{"compound": "MnAuZn", "space_group": "P6̄2m", "method": "r2SCAN + SOC", "Mn orbital moment for magnetization along the c axis [Bohr magnetons]": -0.007, "Zn orbital moment for magnetization along the c axis [Bohr magnetons]": -0.001, "local orbital moment on Zn for spin quantisation along the a axis [Bohr magnetons]": -0.002}
{"compound": "sulvanite-type Cu3TaS4", "space_group": "P-43m", "system": "Tb on Cu's site", "method": "r2SCAN with HSE06 band edges", "emission FWHM at 300 K for electron capture in charge state +2 [eV]": 0.23}
{"compound": "Fe11Si5", "space_group": "Pm-3m", "system": "In substituting for Fe (next to 3 Fe and 5 Si), 4.55% In", "method": "DFT-r2SCAN", "unit cell dimension a [Å]": 5.678, "average distance from the dopant site to its 8 nearest neighbors [Å]": 2.647, "relative change in mean atomic volume [%]": 7.947}
{"compound": "NbOBr2", "space_group": "C2", "method": "r2SCAN+rVV10", "highest phonon frequency ω_max [cm⁻¹]": 928, "frequency of the highest longitudinal optical (LO) mode at the Γ point [cm⁻¹]": 837, "phonon band center [cm⁻¹]": 216, "equivalent Debye temperature for the first phonon frequency moment [K]": 415, "largest phonon band gap [cm⁻¹]": 144, "ZPVE [meV atom⁻¹]": 40.3}
{"compound": "AlSb", "space_group": "F4̄3m", "system": "ε_[111] = -3%, uniaxial", "method": "DFT-PBEsol", "min. optical phonon freq. at Γ (imag. as negative) [cm⁻¹]": 315.4, "direction-averaged lattice contribution to the thermal conductivity at 300 K [W m⁻¹ K⁻¹]": 38.52, "lattice thermal conductivity perpendicular to the c axis at 300 K [W m⁻¹ K⁻¹]": 39.21, "lattice contribution to the c-axis thermal conductivity at 300 K [W m⁻¹ K⁻¹]": 37.15, "isotopically pure lattice thermal conductivity κ_pure at 300 K, averaged over x, y and z [W m⁻¹ K⁻¹]": 39.29, "experimental value": "AlSb (F-43m): thermal conductivity = 60 W/(m K) (298 K, undoped); unstrained AlSb (F-43m): thermal conductivity = 57 W/(m K) (300 K, handbook value); unstrained AlSb (sphalerite, F-43m): thermal conductivity = 60 W/(m K) (300 K)"}
{"compound": "Ca₂Pd₆B", "space_group": "P4/mmm", "method": "DFT-r2SCAN", "4d orbital population per Pd atom (occupied states)": 9.4, "DOS-weighted average of E − E_F over occupied Pd 4d states [eV]": -2.84, "2p orbital population per B atom (occupied states)": 2.4, "DOS-weighted average of E − E_F over occupied B 2p states [eV]": -4.58}
{"compound": "BaLa₄In₅", "space_group": "P4/mmm", "method": "DFT-r2SCAN", "formation energy per atom [eV per atom]": -0.6}
{"compound": "Rb₂Sc₂As₂O", "space_group": "I4/mmm", "method": "r2SCAN+rVV10", "V_zz at the O nucleus [×10²¹ V/m²]": -1.88, "asymmetry parameter of the electric field gradient at O": 0.00, "size of the O NMR quadrupolar coupling C_Q [MHz]": 1.16, "highest pure quadrupole resonance frequency of oxygen [MHz]": 0.348}
{"compound": "PbCd₂Te₃", "space_group": "Pmn2₁", "method": "DFT-PBEsol", "min. optical phonon freq. at Γ (imag. as negative) [cm⁻¹]": 12.11, "one-third of the trace of the high-frequency dielectric tensor": 9.170, "long-wavelength index of refraction (isotropic average)": 3.028}
{"compound": "HfVGe(101) slab", "space_group": "P4/nmm", "system": "outermost layer Hf, subsurface Hf and, on the other side, outermost layer V, subsurface 2 Ge", "method": "DFT-r2SCAN", "mean surface energy γ [J/m2]": 2.59, "mean tensile surface stress averaged over in-plane directions [N/m]": 1.3}
{"compound": "NaSr₂PuO₆", "space_group": "P2₁/c", "method": "DFT-r2SCAN", "conduction-band density-of-states effective mass [m0]": 9.9, "effective DOS N_c (T = 300 K) [cm⁻³]": 7.8e+20, "splitting between the lowest CB and the next like-spin CB [eV]": 0.00, "ΔE from CBM to opposite-spin CBM [eV]": 0.15, "valence-band hole effective mass [m0]": 5.4, "valence-band density-of-states effective mass [m0]": 5.2}
{"compound": "CuCoSe₂(112̄) slab", "space_group": "Cm", "method": "DFT-r2SCAN", "surface energy per unit area [J/m2]": 0.5}
{"compound": "Sr₂CuF₆", "space_group": "Pba2", "method": "DFT-r2SCAN", "remark": "has imaginary modes; without LO-TO splitting", "highest Γ-point phonon frequency [cm⁻¹]": 541}
{"compound": "SrMg₂Au₂Ga₂", "space_group": "R3̄m", "method": "DFT-r2SCAN", "L* value": 74, "CIE 1976 a* coordinate": 8, "CIELAB yellow-blue coordinate b*": 5, "colour coordinate C* (CIELAB)": 9}
{"compound": "C₆H₁₀O₃N₂·H₂O", "space_group": "P1", "method": "r2SCAN+rVV10", "energy separation ΔE to the next valence band [eV]": 0.11}
{"compound": "Rh2O3", "space_group": "Pbcn", "method": "DFT-r2SCAN", "main Raman peak position [cm⁻¹]": 266, "integrated intensity of the strongest Raman line as a percentage of the total": 34, "scattering efficiency of the strongest Raman-active phonon [×10⁻⁹ per cm per sr]": 6100, "summed Raman efficiency ΣS_i (all peaks) [×10⁻⁹ per cm per sr]": 18000, "isotropic average of the electronic dielectric tensor": 14.79}
{"compound": "Mg₃Y₆Cu₂Ni", "space_group": "Cmmm", "system": "+1% (010) biaxial strain", "method": "DFT-PBEsol", "theoretical band gap [eV]": 0.0}
{"compound": "Ti5Ge4", "space_group": "P41212", "method": "DFT-r2SCAN", "3d orbital population per Ti atom (occupied states)": 3.0, "DOS-weighted average of E − E_F over occupied Ti 3d states [eV]": -1.64, "4s orbital population per Ge atom (occupied states)": 1.4, "DOS-weighted average of E − E_F over occupied Ge 4s states [eV]": -9.14, "4p orbital population per Ge atom (occupied states)": 3.1, "DOS-weighted average of E − E_F over occupied Ge 4p states [eV]": -3.16}
{"compound": "Zn2SeTe", "space_group": "P3m1", "method": "HISS+SOC", "theoretical minimum vertical band gap [eV]": 1.506, "experimental value": "ZnSe0.5Te0.5 (alloy, F-43m): band gap = 2.12 eV"}
{"compound": "Cu₃GaSe₄", "space_group": "I4̄2m", "method": "DFT-r2SCAN", "plasma frequency [eV]": 3.60, "square root of the mean-square Fermi velocity [×10⁵ m/s]": 3.81, "ρ·λ [×10⁻¹⁶ Ω m²]": 16.1, "smallest intraband plasma frequency [eV]": 3.58, "max. plasma freq. [eV]": 3.61, "ρλ product along the best axis [×10⁻¹⁶ Ω m²]": 15.9}
{"compound": "LiGdF₄", "space_group": "I4₁/a", "method": "HSEsol", "theoretical band gap [eV]": 10.0}
{"compound": "Ni3VO4(AsO4)", "space_group": "C2/m", "system": "at 600 K", "method": "r2SCAN+U", "phononic part of the thermal conductivity [W m⁻¹ K⁻¹]": 6.1, "κ_L (isotopically pure) [W m⁻¹ K⁻¹]": 6.2, "polycrystalline lattice thermal conductivity (100 nm grain size) [W m⁻¹ K⁻¹]": 4.3, "lattice contribution to the thermal diffusivity [mm²/s]": 1.7, "isochoric heat capacity Cv [MJ/(m³ K)]": 3.56, "heat-capacity-weighted anharmonic linewidth-to-frequency ratio in percent": 3.2}
{"compound": "Sr₃(BO₃)As", "space_group": "P6₃/mmc", "method": "DFT-r2SCAN", "conduction-band density-of-states effective mass [m0]": 0.29, "effective DOS N_c (T = 300 K) [cm⁻³]": 3.9e+18, "gap to the next-higher conduction band [eV]": 0.36, "valence-band hole effective mass [m0]": 1.1, "valence-band density-of-states effective mass [m0]": 6.3, "effective DOS N_v (T = 300 K) [cm⁻³]": 4e+20}
{"compound": "cotunnite (PbCl₂)", "space_group": "Pnma", "method": "DD-RSH-CAM", "theoretical band gap [eV]": 5.3, "experimental value": "band gap = 4.86 eV (orthorhombic, 5 K, from n=1 and n=2 excitons, assumed hydrogenic, exciton series)"}
{"compound": "TiNiSi-type MnNiSi", "method": "PBEsol+DMFT at 600 K with a fixed double counting, paramagnetic", "DMFT gap in the paramagnetic phase [eV]": 0.0, "maximum DMFT instantaneous local moment √⟨m_z²⟩ [Bohr magnetons]": 3.08, "largest screened local moment along one axis from paramagnetic DMFT [Bohr magnetons]": 2.71}
{"compound": "monoclinic HfO₂", "space_group": "P2₁/c", "system": "Mg_Hf", "method": "DFT-HSE06", "remark": "shallow levels aren't counted", "most negative stable charge state [e]": -2}
{"compound": "Zr₂CoPt₃Si₄", "space_group": "P4̄m2", "method": "r2SCAN + SOC", "Zr orbital moment for magnetization along the c axis [Bohr magnetons]": 0.000}
{"compound": "orthorhombic MgSiN2", "space_group": "Pna21", "system": "N on Si's site", "method": "DFT-HSE06", "(+/0) charge transition level above the VBM [eV]": 1.86, "donor ionization energy (+/0) [eV]": 3.67, "acceptor ionization energy (0/−) [eV]": 2.83, "(0/−) charge transition level below the CBM [eV]": 2.70}
{"compound": "GeAs4Se7", "space_group": "P-3m1", "system": "Ir on Ge's site", "method": "a hydrogen-like model (on r2SCAN+rVV10's band mass)", "remark": "a hydrogen-like estimate", "donor level below the CBM [eV]": 0.00, "ionisation energy of the defect's deepest level with respect to the closer band edge [eV]": 0.00}
{"compound": "a-(ZnO)₀.₆₆(GeO₂)₀.₃₀₉(In₂O₃)₀.₀₃₁", "method": "r2SCAN+rVV10", "remark": "a learned potential made the glass", "mean Born effective charge (BEC) on germanium atoms [e]": 3.43, "mean Born effective charge (BEC) on indium atoms [e]": 3.23, "mean Born effective charge (BEC) on oxygen atoms [e]": -1.95, "mean Born effective charge (BEC) on zinc atoms [e]": 2.16}
{"compound": "TiAl(101)/ZnO(101̄0) (wurtzite structure) interface", "method": "r2SCAN+rVV10 with HSE06 band edges", "n-type barrier height [eV]": -0.51}
{"compound": "Li₂SeI₆", "space_group": "R3̄", "system": "freestanding sheet, 2-layer-thick film", "method": "MACE-MPA-0+D3(BJ) (machine-learned potential)", "cleaving energy [J/m2]": 0.2}